LiBaCl3 (R-3c) by PBE0 → ΔH_f -2.4 eV/atom
beryllium telluride (F-43m), uniaxial [111] strain of +1%, laterally clamped by PBE+D3(BJ) → calculated min. direct gap 3.713 eV [expt.: unstrained BeTe (zinc blende, F-43m): smallest direct gap 4.1 eV (300 K, optical reflection)]
1T-hafnium disulfide, 2D sheet, 4L by PET-OMat-S+D3(BJ) (machine-learned potential) → cleaving energy 0.4 J/m²
Ti2RuAl (P3m1) by PBEsol → average volume per atom 15 A^3/atom
GaAs:Be (N_Be = 10^20.65 cm⁻³, T_growth = 900 °C, anion share = 0.4) by VASP (PBEsol with hybrid band edges) → base-10 logarithm of the hole concentration per cm³ 20.15, base-10 logarithm of the compensating charge per cubic centimeter 20.04, base-10 logarithm of the equilibrium solubility in cm⁻³ 20.05, dopant supersaturation 0.139 eV
Zr2Cu (P63/mmc) by r2SCAN → calculated density 7.06 g/cm^3, energy above the convex hull of competing phases 137 meV atom⁻¹, cohesive energy 5.08 eV/atom, total density of states (TDOS) at E_F 0.73 per eV per atom
boron nitride (P-6m2) by GW (G0W0 from PBE) → calculated VBM–CBM gap 6.0 eV [expt.: optical gap 6.04 eV (deep-UV cryogenic micro-photoluminescence of the exciton)]
ThCo2GeSi (I4mm) by r2SCAN → total magnetic moment per atom 0.3 μ_B/atom
CsSrBiO3 (P3), temperature: 300 by Boltzmann equation in r²SCAN → κ_l,avg at T = 300 K (r²SCAN) 1.47 W/mK, r2SCAN BTE phonon thermal conductivity κ_ph in the direction of poorest heat conduction at 300 K 0.73 W/mK, κ_L,max/κ_L,min at 300 K (r2SCAN, BTE) 2.54, average frequency-normalised phonon linewidth at 300 K (Boltzmann transport, r2SCAN) 4.0 %, r2SCAN BTE coherent share of κ_lat at 300 K 13 %
Rb4Pb3Sn (P-43n) by r²SCAN+rVV10 → ΔH_f -0.3 eV/atom
RbBe2F5 (R3) by r²SCAN+rVV10 → calculated density 2.91 g/cm^3, energy above the convex hull of competing phases 33 meV atom⁻¹, cohesive energy 5.06 eV/atom
sphalerite zinc selenide by GW (G0W0 from PBEsol) → calculated min. direct gap 2.331 eV [expt.: band gap 2.7 eV (p-type)]
ScNiAs (F-43m) by r2SCAN → calculated density 6.10 g/cm^3, energy above the convex hull of competing phases 7 meV atom⁻¹, cohesive energy 4.93 eV/atom
SrOs2O6 (P-31m) by HSE06 → ΔH_f -1.5 eV/atom
CsCuSe (Cmcm) by r2SCAN → calculated density 3.72 g/cm^3
Mg4GeTe5 (I-4) by r²SCAN+rVV10 → total magnetic moment per atom 0.0 μ_B/atom